HSE06 gives AgPdF4 (C2/c) a computed least direct gap of 2.08 eV.
HSE06 gives TlNpH2Br8 (P-1, No. 2) a computed least direct gap of 1.73 eV.
HSE06 predicts that Cs2HgSn3S8 (P212121, No. 19) has a computed least direct gap of 2.60 eV, a computed band gap with spin-orbit coupling of 2.59 eV and a computed least direct gap with spin-orbit coupling of 2.59 eV. Measurements on it find a band gap of 2.72 eV (orthorhombic).
HSE06 gives BaCaSn2Te2O12 (P21) a computed least direct gap of 3.47 eV.
HSEsol predicts that BaC4O4 (I4/mcm) has a computed least direct gap of 4.25 eV, a density of 3.38 g/cm³ and an energy above competing phases of 324 meV/atom.
HSE06 predicts that KH2ICl8 (P-1, No. 2) has a computed least direct gap of 2.79 eV, a computed band gap with spin-orbit coupling of 2.49 eV and a computed least direct gap with spin-orbit coupling of 2.53 eV.
HSE06 predicts that LaB2O4Br (P-1, No. 2) has a computed least direct gap of 5.50 eV and a computed band gap with spin-orbit coupling of 5.42 eV.
HSE06 gives Cs2TaClF6 (C2/m, No. 12) a computed least direct gap of 4.64 eV, a computed band gap with spin-orbit coupling of 4.53 eV and a computed least direct gap with spin-orbit coupling of 4.53 eV.
HSE06 predicts that clinopyroxene MgGeO3 (C2/c, No. 15) has a computed least direct gap of 4.78 eV, a density of 4.40 g/cm³ and an energy above competing phases of -15 meV/atom. As measured, MgGeO3 (Pbca) has an optical gap of 5.68 eV (polycrystal, 295 K, diffuse reflectance). As measured, MgGeO3 (ilmenite, R-3) has a density of 4.97 g/cm³.
HSE06 predicts that C10H8F2O2 (P1, No. 1) has a computed least direct gap of 4.74 eV and a computed band gap with spin-orbit coupling of 4.61 eV.
HSE06 predicts that beta-Li3VO4 has a computed least direct gap of 5.81 eV and a computed band gap with spin-orbit coupling of 5.74 eV. Experiment gives it an optical gap of 3.87 eV (single crystal, UV-visible transmission edge).
HSE06 gives triclinic CuV2O6 a computed least direct gap of 3.37 eV.
HSE06 predicts that WMoSe2S2 (P-3m1, No. 164) has a computed least direct gap of 1.43 eV, a computed band gap with spin-orbit coupling of 1.21 eV and a computed least direct gap with spin-orbit coupling of 1.33 eV. In experiments on WMoSe2S2 (alloy, P63/mmc), the optical gap is 1.74 eV (nanostructure, UV-Vis absorbance).
r²SCAN+rVV10 predicts that C10H10CoN12O2 (P21/c) has a computed least direct gap of 1.67 eV.
HSE06 gives Li2PbTeO6 (R3, No. 146) a computed least direct gap of 2.65 eV, a computed band gap with spin-orbit coupling of 2.49 eV and a computed least direct gap with spin-orbit coupling of 2.65 eV.
r²SCAN+U predicts that Zn2MnTaO6 (P1, No. 1) has a computed least direct gap of 1.56 eV and a computed band gap with spin-orbit coupling of 1.33 eV.
HSE06 gives LuRhF6 (Fm-3m, No. 225) a computed least direct gap of 4.41 eV and a computed band gap with spin-orbit coupling of 4.32 eV.
HSE06 gives C8H6Cl2CuN2 (C2/m, No. 12) a computed least direct gap of 2.89 eV.
r²SCAN+rVV10 gives CaAs2O6 (P-31m) a computed least direct gap of 4.84 eV.
r²SCAN+rVV10 gives CsLiNpBr5 (P-1, No. 2) a computed least direct gap of 1.70 eV and a computed band gap with spin-orbit coupling of 1.56 eV.
HSE06 gives Ca3Zn(SeO3)4 (I41/a) a computed least direct gap of 5.80 eV and a computed band gap with spin-orbit coupling of 5.79 eV.
HSE06 gives ZnPt3O6 (Cmmm) a computed least direct gap of 1.28 eV, a computed band gap with spin-orbit coupling of 1.11 eV and a computed least direct gap with spin-orbit coupling of 1.12 eV.
HSE06 gives LiSr3TaO6 (R-3c, No. 167) a computed least direct gap of 5.40 eV, a computed band gap with spin-orbit coupling of 5.39 eV and a computed least direct gap with spin-orbit coupling of 5.39 eV.
HSE06 gives KSn2I4Br (P21/c, No. 14) a computed least direct gap of 2.95 eV.